DFT results

At the DFT (r2SCAN) level, the (111) surface of TiCuSiAs [P4/nmm] shows an E<sub>vac</sub> − E<sub>F</sub> of 4.50 eV. At the r2SCAN+DMFT at 600 K with a fixed double counting level, CaFe<sub>4</sub>Al<sub>8</sub> [I4/mmm] (double counting: fixed, kelvin: 600) shows a magnetic-ion contribution to the states at the poorer edge of the DMFT gap (0 if there is no gap or a wide band sets it) of 0.00 %. According to DFT (r2SCAN), the (001) surface of PtAg8 [I4/mmm] (8.0 Å film) (remark: doubtful) has a density of states N(E) averaged over approximately E<sub>F</sub> ± 0.2 eV of 0.307 states/eV per atom. At the DFT (r2SCAN) level, CuZr<sub>5</sub>S<sub>10</sub> [P1] shows a shear modulus of elasticity of 26.6 GPa, a Young's modulus of 66.1 GPa, a Poisson coefficient of 0.24, a mass density of 3.94 g/cm^3, a bulk modulus of elasticity of 36.8 GPa and an A^U of 3.7. When Sr2CaWO6 (P21/c) is measured, the band gap is 3.51 eV (double perovskite, powder, optical gap quoted from earlier work). According to BEEF-vdW, Sr<sub>2</sub>CaWO<sub>6</sub> [P2<sub>1</sub>/c] has a computed E<sub>gap</sub> of 3.18 eV. According to r2SCAN+rVV10, ordered Ba<sub>0.5</sub>Ca<sub>0.5</sub>RhSi [P4mm] has an optical dielectric constant (real part, 633 nm) of 0.32 and a dielectric loss factor ε″ at 633 nm wavelength of 12. According to DFT (r2SCAN), GaPO4 [Cc] has a m<sub>h</sub>* at 5° from [10−1] of 5.6 mₑ, a hole effective mass along the b axis of 9.9 mₑ and an effective hole mass along a direction tilted 21° from the normal to the b–c plane of 16 mₑ. According to r2SCAN shifted to the HSE06 gap, KZnP<sub>3</sub>O<sub>9</sub> [R3] has a n<sub>∞</sub> of 1.52, an optical permittivity ε<sub>opt</sub> of 2.31, a 589 nm refractive index of 1.53, a Δn(λ → ∞) of 0.017, a Δn at 589 nm of 0.018 and an Abbe number of 81. According to DFT (r2SCAN), ordered Ga<sub>1.5</sub>Al<sub>0.5</sub>O<sub>3</sub> [R-3] (temp. 600 K) has an a-axis phonon thermal conductivity κ<sub>ph</sub> of 5.6 W/(m·K), a lattice thermal conductivity along the b axis of 5.6 W/(m·K) and a phonon thermal conductivity parallel to c of 6.8 W/(m·K). According to r2SCAN+rVV10, C9H18CoN3OS2 [P-1] has a C 2p orbital occupancy per atom of 2.9, a normalized first moment of the occupied C 2p projected density of states about the VBM of -6.44 eV, an O 2p orbital occupancy per atom of 3.9, a normalized first moment of the occupied O 2p projected density of states about the VBM of -6.06 eV, a S 3p orbital occupancy per atom of 4.5 and a normalized first moment of the occupied S 3p projected density of states about the VBM of -2.32 eV. At the rVV10 level, ZrNb2ReS8 [P3m1] shows an E<sub>f</sub> of -1.03 eV atom⁻¹. At the DFT (r2SCAN) level, Sr4Ca3Sn3N2 [Cmmm] shows an average imaginary part of the interband relative permittivity (800–2500 nm) of 7.9. According to DFT (r2SCAN), a nearest-neighbor Mg<sub>Al</sub>–H<sub>i</sub> pair in wurtzite aluminium nitride [P6<sub>3</sub>mc] has a metastable charge-state transition level (−/0) referenced to the VBM of 4.39 eV and a metastable charge-state transition level (2−/−) referenced to the VBM of 2.39 eV. At the DFT (r2SCAN) level, CoV<sub>2</sub>Se<sub>4</sub> [C2/m] shows a computed direct gap E<sub>g</sub>^dir of 0.12 eV. As measured, GaSb (F-43m) has a band gap of 0.72 eV (zinc blende, 300 K, optical absorption), a band gap of 0.7 eV (ZnS type, 298 K) and a density of 5.619 g/cm³ (single crystal, 293 K). According to hybrid DFT (HSE06), zinc-blende GaSb [F-43m] has a computed direct gap E<sub>g</sub>^dir of 0.75 eV, a computed E<sub>g</sub>^SOC of 0.51 eV, a mass density of 5.50 g/cm^3 and a ΔE vs. competing phases of -252 meV per atom. At the r2SCAN + SOC level, holes in magnesium monoxide (MgO) [Fm-3m] shows a highest power factor normalised by the relaxation time at room temperature of 21 ×10¹⁰ W/(m K² s), a highest power factor normalised by the relaxation time at 600 K of 52 ×10¹⁰ W/(m K² s) and a highest power factor normalised by the relaxation time at 900 K of 80 ×10¹⁰ W/(m K² s).